Computed values

BiPtSr₂ (space group Fm-3m) by a learned potential, on a structure that the potential relaxed and DFT didn't => volume by a learned potential, on a structure that it relaxed and DFT didn't 28.61 Å³ per atom, formation energy by a learned potential, on a structure that it relaxed and DFT didn't -0.701 eV per atom, energy above rivals by a learned potential, on a structure that it relaxed and DFT didn't 265 meV per atom
cubic diamond (C) by hybrid DFT (HSE06) => volume 6 Å³ per atom [expt.: volume 5.67 Å³/atom (323 K, diffraction)]
C₁₂H₁₀Cl₂NNaO₅ (space group P-1) by r²SCAN+rVV10 shifted to the HSE06 gap => calculated onset above band gap 0.93 eV, onset of direct absorption at 10 per μm 3.17 eV, direct absorption at 589 nm 0.00 per μm, efficiency of an ideal solar cell 0.5 μm thick by direct absorption 4.5 %
CuAuNb2S4 (space group P-3m1) by r²SCAN shifted to the HSE06 gap => calculated onset above band gap 0.89 eV, onset of direct absorption at 10 per μm 1.43 eV, direct absorption at 589 nm 34 per μm, efficiency of an ideal solar cell 0.5 μm thick by direct absorption 4.0 %
SrCaRu2Si2 (space group P4mm) by DFT (r2SCAN) => states at the Fermi level per eV per atom of its element (Sr 4d) 0.28, states at the Fermi level per eV per atom of its element (Ca 3d) 0.14, states at the Fermi level per eV per atom of its element (Ru 4d) 0.35, states at the Fermi level per eV per atom of its element (Si 3p) 0.26
Ga₃VTi₄ (space group I4/mcm) by r²SCAN+SOC => orbital moments (spins along c, Ti) -0.008 μB, orbital moments (spins along c, V) -0.023 μB, orbital moments (spins along a, Ti) -0.009 μB, orbital moments (spins along a, V) -0.019 μB
Y₂BaSi₂S₈ (space group Cc) by r²SCAN shifted to the HSE06 gap => refractive index at long wavelengths 2.28, electronic permittivity 5.19, refractive index at 589 nm 2.37, birefringence at long wavelengths 0.055, birefringence at 589 nm 0.061, Abbe number 19
Pb3MgNb2O9 (space group Cm) by DFT (r2SCAN) => mean Bader basin volume (Pb) 20.4 Å³, mean Bader basin volume (Mg) 4.7 Å³, mean Bader basin volume (Nb) 9.1 Å³, mean Bader basin volume (O) 13.2 Å³
La2MgAg3Ga4 (space group P-4m2) by DFT (r2SCAN) => interband ε2 (3 eV) 11, interband ε2 (5 eV) 6.9
ordered Ba₀.₅Sr₀.₅S (space group R-3m) by hybrid DFT (HSE06) => calculated least direct gap 3.52 eV, calculated band gap with spin-orbit coupling 3.17 eV
ordered Hg₀.₂₅Zn₀.₇₅Se (space group Pmn2₁) by DFT (r2SCAN) => Frohlich binding (hole) 22 meV, Frohlich binding (electron) 9 meV
ordered CuInTe₀.₅S₁.₅ (space group C2) by r²SCAN+SOC (remark: The undoped crystal's own electrons and holes change the coefficient by 10 μV/K or more up to 10¹⁹ per cm³ at 600 K and up to 10²⁰ at 900 K, and the second set's often at heavier doping and lower temperature too. Those values, of which some even have their sign reversed, hang on the gap, and on giving electrons and holes the same relaxation time. r2SCAN usually makes a gap too narrow. HSE06 gives these bands a gap of 1.01 eV) => undoped conductivity over relaxation time (best conducting, 300 K) 0.0033 ×10¹⁸ per Ω m s, undoped conductivity over relaxation time (best conducting, 600 K) 0.21 ×10¹⁸ per Ω m s, undoped conductivity over relaxation time (best conducting, 900 K) 1.0 ×10¹⁸ per Ω m s, undoped conductivity over relaxation time (second, 300 K) 0.0030 ×10¹⁸ per Ω m s, undoped conductivity over relaxation time (second, 600 K) 0.20 ×10¹⁸ per Ω m s, undoped conductivity over relaxation time (second, 900 K) 0.93 ×10¹⁸ per Ω m s
Sc6SiTe3S2 (space group C2/m) by DFT (r2SCAN) => energy of formation -1.5 eV per atom
Eu2GeI6 (space group P-31m) by r²SCAN+rVV10 => energy above hull 18 meV/atom, cohesive energy 3.27 eV/atom, density 5.11 g/cm³, formation energy with spin-orbit coupling -1.303 eV/atom
Rh₃CrAs₄ (space group Pm) by DFT (r2SCAN) => electrons per atom (filled shells, As 4p) 3.4, band centre from the Fermi level (filled shells, As 4p) -4.59 eV
Rb4STe (space group R-3m) by DFT (r2SCAN) => energy of formation -1.2 eV per atom
RhNb (space group P4/mmm) by DFT (r2SCAN) => colour CIELAB (L*) 84, colour CIELAB (a*) -2, colour CIELAB (b*) 2, colour CIELAB (C*) 2
FeMnP₄O₁₂ (space group C2/c) by r²SCAN+U => vibrational free energy (50 K) 96 meV/atom, vibrational free energy (100 K) 94 meV/atom, vibrational free energy (200 K) 86 meV/atom, vibrational free energy (298 K) 72 meV/atom, vibrational free energy (600 K) -1 meV/atom, vibrational free energy (1000 K) -149 meV/atom
V₂O₅ (space group P2₁/c) by r²SCAN+rVV10 => exfoliation energy 22.9 meV/Å², exfoliation energy 87 meV/atom, layer ionisation energy 9.17 eV, layer electron affinity 6.38 eV, layer thickness between outermost nuclei 3.81 Å
3R-TaS₂, -3% uniaxial strain along [0001], other dimensions held by optB88-vdW => density of states within about 0.2 eV of the Fermi level 0.808 states/eV per atom, mean Fermi velocity 2.568 10⁵ m/s, energy relative to the unstrained cell 3.673 meV/atom, uniaxial stress, positive in tension -2.148 GPa
MgCuPmSe₃ (space group P2₁/m) by r²SCAN shifted to the HSE06 gap (remark: 4f levels left out) => calculated onset above band gap 0.54 eV, onset of direct absorption at 10 per μm 3.09 eV, direct absorption at 589 nm 2.2 per μm, efficiency of an ideal solar cell 0.5 μm thick by direct absorption 20.9 %
ordered MoSn₀.₅Ge₀.₅ (space group R3m) by DFT (PBEsol) => volume 17 Å³ per atom
chalcopyrite BeGeN₂, N-site vacancy (V_N), in equilibrium with the phases into which the crystal would decompose by r²SCAN with HSE06 band edges => formation energy with Fermi level in mid gap 1.93 eV
Cmc21 Si2N2O(110) on P42/mnm GeO2(100) by r²SCAN+rVV10 with HSE06 band edges => valence offset (film less substrate) 2.02 eV, conduction offset (film less substrate) 4.92 eV
SnCdAg₂Se₄ (102) (space group I-42m), outermost layer SnCdAg2Se4, subsurface SnCdAg2Se4, from the bulk band edges by hybrid DFT (HSE06) => surface ionization energy 6.0 eV
La5NiRe3O16 (space group P-1) by r²SCAN+U => Curie temperature 21 K, mean field temperature 62 K, Curie Weiss temperature -78 K, magnon bandwidth 18 meV [expt.: Curie-Weiss temperature -217 K (pillared perovskite)]
ordered Cd₀.₂₅Zn₀.₇₅Se (space group Amm2) by r²SCAN+SOC => undoped conductivity over relaxation time (a, 900 K) 0.00076 ×10¹⁸ per Ω m s, undoped conductivity over relaxation time (b, 900 K) 0.00070 ×10¹⁸ per Ω m s, undoped conductivity over relaxation time (c, 900 K) 0.00071 ×10¹⁸ per Ω m s
NbAs(001)/Hf₅Te₄(110) by r²SCAN+rVV10 => shortest distance across 2.67 Å
GeP₂ (space group Pbam), at 600 K by r²SCAN+rVV10 => frequency below which heat is carried (50%) 81 cm-1, frequency below which heat is carried (90%) 168 cm-1
BaSbSe₂F (space group P-1) by DFT (r2SCAN) => r2SCAN gap without the coupling 1.45 eV
CuCa₅ (space group C2/m) by DFT (r2SCAN) => field gradient Vzz (Cu) -3.67 ×10²¹ V/m², field gradient's asymmetry (Cu) 0.39, quadrupole coupling size (Cu) 19.5 MHz, highest NQR line (Cu) 10.0 MHz
SmPt3Ge (space group P4mm) by DFT (r2SCAN) => shear modulus 53 GPa, Young's modulus 139 GPa